As measured, undoped SrTiO3 (perovskite, I4/mcm) has a band gap of 3.22 eV (single crystal, 8 K, photoluminescence). Calculations on a substitutional barium impurity at the strontium site in antiferrodistortive strontium titanate (1/8 substitution) with HSE06 (remark: doubtful) yield a calculated widest gap near the Fermi level of 3.333 eV and a calculated gap between filled and empty levels of 3.333 eV.

Calculations on InCrBF6 [P1] with GGA-PBEsol yield a calculated widest gap near the Fermi level of 1.289 eV and a calculated gap between filled and empty levels of 1.289 eV.

Calculations on a neutral Te vacancy (site 2 of 2) in Ge3SSeTe [P1] (36-atom cell) with HSE12s yield a calculated widest gap near the Fermi level of 0.529 eV and a calculated gap between filled and empty levels of 0.529 eV.

With HSE06, we obtain for a substitutional oxygen impurity at the fluorine site in lithium hexafluorotitanate [P-31m] (O doping level: 16.7%) (remark: doubtful) a calculated widest gap near the Fermi level of 3.351 eV.

Calculations on BaSr5TiO8 [P1] (two solute atoms near each other) with HSE06 yield a calculated widest gap near the Fermi level of 4.205 eV, a calculated gap between filled and empty levels of 4.205 eV and an interaction energy of the pair (negative for attraction) of -0.108 eV.

With r²SCAN, we obtain for Cs2SeF4Cl2 [I4/m] a calculated widest gap near the Fermi level of 3.164 eV and a calculated gap between filled and empty levels of 3.164 eV.

Calculations on a substitutional phosphorus impurity at the oxygen site (site 1 of 3) in ordered Sn0.25Ge0.75O2 [Cmmm] (1/16 substitution) with r²SCAN yield a calculated widest gap near the Fermi level of 0.431 eV and a calculated gap between filled and empty levels of 0.000 eV.

Calculations on a neutral vacant tellurium site in a sheet of ZrSeTe (36 atoms/cell) with HSE06 yield a calculated widest gap near the Fermi level of 0.782 eV and a calculated gap between filled and empty levels of 0.000 eV.

With optB86b-vdW, we obtain for MgZn5S5Se [R3m] a calculated widest gap near the Fermi level of 1.528 eV and a calculated gap between filled and empty levels of 1.528 eV.

Experimentally, BaMoO4 (I41/a) has an optical gap of 4.47 eV (scheelite, powder, ball-milled 30 min at 850 rpm, crystallite size 27 nm, UV-Vis absorption). Calculations on scheelite-type BaMoO4 [I41/a] with RS-DDH yield a calculated widest gap near the Fermi level of 6.646 eV and a calculated gap between filled and empty levels of 6.646 eV.

With TASK, we obtain for Ge3Si3N8 [P-6] a calculated widest gap near the Fermi level of 4.632 eV and a calculated gap between filled and empty levels of 4.632 eV.

Calculations on GeSiO4 [Pc] with HSE06@PBE yield a calculated widest gap near the Fermi level of 6.350 eV and a calculated gap between filled and empty levels of 6.350 eV.

With r²SCAN, we obtain for a neutral vacant selenium site in sodium hydrogen selenide [Ama2] (24 atoms/cell) a calculated widest gap near the Fermi level of 3.318 eV and a calculated gap between filled and empty levels of 3.318 eV.

Calculations on YCuW2O8 [P2/c] with M06-SX yield a calculated widest gap near the Fermi level of 2.669 eV and a calculated gap between filled and empty levels of 2.669 eV.

As measured, undoped LaSF (tetragonal, PbFCl type, P4/nmm) has an optical gap of 3.0 eV (diffuse reflectance). With GGA-PBEsol, we obtain for a substitutional chlorine impurity at the fluorine site in lanthanum fluorosulfide [P-6m2] (1/18 substitution) a calculated widest gap near the Fermi level of 1.353 eV and a calculated gap between filled and empty levels of 1.353 eV.

With HSE06, we obtain for a neutral phosphorus-on-sulfur antisite defect in a sheet of Ag2CdP2S6 (33 atoms/cell) a calculated widest gap near the Fermi level of 1.517 eV, a calculated gap between filled and empty levels of 1.111 eV, a net spin moment of the cell of 1 μB and a largest spin moment on one atom of 0.365 μB.

Experimentally, Ba2In2O5 (Ima2) has an optical gap of 2.94 eV (at an unstated temperature, by diffuse reflectance spectroscopy, on a polycrystal). With HSE06, we obtain for barium indate [C2/c] a calculated widest gap near the Fermi level of 2.082 eV and a calculated gap between filled and empty levels of 2.082 eV.

Experimentally, undoped Sr2SnO4 (Cmce) has an optical gap of 4.6 eV (roughly, at an unstated temperature, by optical absorption). Calculations on In substituting for Sr in Sr2SnO4 [Cmce] (1 in 8) with r2SCAN+D3(BJ) yield a calculated widest gap near the Fermi level of 1.584 eV and a calculated gap between filled and empty levels of 0.448 eV.

With r2SCAN+D3(BJ), we obtain for KHO [P2_1/c] a calculated widest gap near the Fermi level of 4.690 eV and a calculated gap between filled and empty levels of 4.690 eV.